| compound | space group | theory | result | experimental value |
|---|---|---|---|---|
| Fe3ZnN | #166 | r2SCAN meta-GGA | distance to the convex hull 17 meV atom⁻¹; atomization energy per atom 4.11 eV per atom; density of states at the Fermi level 0.59 per eV per atom; γ_bare 6.95 mJ/(mol K²); crystallographic density D_x 7.38 g/cc | - |
| BaCu2P2 | #139 | r2SCAN meta-GGA | distance to the convex hull 23 meV atom⁻¹; atomization energy per atom 3.96 eV per atom; density of states at the Fermi level 0.50 per eV per atom; γ_bare 5.90 mJ/(mol K²); crystallographic density D_x 5.63 g/cc | - |
| NiSi | Fm-3m | PBEsol+DMFT | Sommerfeld constant 2.816 mJ/(mol K²) | NiSi (Pnma): Sommerfeld coefficient 1.73 mJ/(mol K²) |
| Ca3Co3N5 | #2 | r2SCAN meta-GGA | distance to the convex hull 56 meV atom⁻¹; atomization energy per atom 4.56 eV per atom; density of states at the Fermi level 0.20 per eV per atom; γ_bare 5.2 mJ/(mol K²); crystallographic density D_x 4.33 g/cc | - |
| ScRu2In | #225 | r2SCAN meta-GGA | distance to the convex hull 78 meV atom⁻¹; atomization energy per atom 5.06 eV per atom; density of states at the Fermi level 1.20 per eV per atom; γ_bare 11.28 mJ/(mol K²); crystallographic density D_x 9.16 g/cc | - |
| wurtzite copper hydride (CuH) | - | r2SCAN meta-GGA | vib. entropy (50 K) 9.0 J/(mol K); vib. entropy (100 K) 21.2 J/(mol K); vib. entropy (200 K) 37.0 J/(mol K); vib. entropy (298 K) 47.4 J/(mol K); vib. entropy (600 K) 70.6 J/(mol K); vib. entropy (1000 K) 92.4 J/(mol K) | - |
| 1T-niobium disulfide (NbS2) | - | PBEsol+DMFT | Sommerfeld constant 5.415 mJ/(mol K²) | NbS2 (phase not stated): Sommerfeld coefficient 10.71 mJ/(mol K²) |
| metavariscite AlPO4·2H2O | - | r2SCAN meta-GGA | molar heat capacity at constant volume at 50 K 14 J/(mol K); molar heat capacity at constant volume at 100 K 47 J/(mol K); molar heat capacity at constant volume at 200 K 110 J/(mol K); molar heat capacity at constant volume at 298 K 154 J/(mol K); molar heat capacity at constant volume at 600 K 220 J/(mol K); molar heat capacity at constant volume at 1000 K 252 J/(mol K) | AlPO4(H2O)2 (variscite, Pbca): heat capacity 165.98 J/(mol K) (298 K) |
| Ni8Ga2Si | C2/m | r2SCAN meta-GGA | distance to the convex hull 70 meV atom⁻¹; atomization energy per atom 4.61 eV per atom; density of states at the Fermi level 0.80 per eV per atom; γ_bare 20.8 mJ/(mol K²); crystallographic density D_x 8.77 g/cc | - |
| HfZr2TiO8 | Cmmm | PET-OMAD-S (machine-learned potential) | lowest optical phonon frequency at Γ (imaginary shown as negative) 62.12 1/cm; directionally averaged linear coefficient of thermal expansion (CTE) at 300 K 5.130 ×10⁻⁶ K⁻¹; macroscopic Grüneisen parameter at 300 K 1.172; isobaric heat capacity at 300 K 234.8 J/(mol K); entropy at 298.15 K 235.6 J/(mol K) | - |
| Cu3Ag | #12 | r2SCAN meta-GGA | distance to the convex hull 75 meV atom⁻¹; atomization energy per atom 3.56 eV per atom; density of states at the Fermi level 0.27 per eV per atom; γ_bare 2.60 mJ/(mol K²); crystallographic density D_x 9.57 g/cc | - |
| V6CrRh | #65 | r2SCAN meta-GGA | distance to the convex hull 23 meV atom⁻¹; atomization energy per atom 4.80 eV per atom; density of states at the Fermi level 0.70 per eV per atom; γ_bare 13.12 mJ/(mol K²); crystallographic density D_x 7.38 g/cc | - |
| TiCuAl2 | #123 | r2SCAN meta-GGA | lowest optical phonon frequency at Γ (imaginary shown as negative) 171.6 1/cm; directionally averaged linear coefficient of thermal expansion (CTE) at 300 K 11.11 ×10⁻⁶ K⁻¹; macroscopic Grüneisen parameter at 300 K 1.632; isobaric heat capacity at 300 K 91.44 J/(mol K); entropy at 298.15 K 101.44 J/(mol K) | - |
| Sc2CoRh | Fm-3m | r2SCAN meta-GGA | distance to the convex hull 10 meV atom⁻¹; atomization energy per atom 5.24 eV per atom; density of states at the Fermi level 0.27 per eV per atom; γ_bare 2.52 mJ/(mol K²); crystallographic density D_x 6.48 g/cc | - |
| BiCrTe2 | R-3m | r2SCAN+rVV10 | distance to the convex hull 106 meV atom⁻¹; atomization energy per atom 3.06 eV per atom; density of states at the Fermi level 0.28 per eV per atom; γ_bare 2.64 mJ/(mol K²); crystallographic density D_x 7.28 g/cc; formation enthalpy with spin-orbit coupling -0.250 eV per atom | - |
| Ca2Cu4GeSi3 | #115 | r2SCAN meta-GGA | distance to the convex hull 64 meV atom⁻¹; atomization energy per atom 4.13 eV per atom; density of states at the Fermi level 0.34 per eV per atom; γ_bare 8.0 mJ/(mol K²); crystallographic density D_x 4.99 g/cc | - |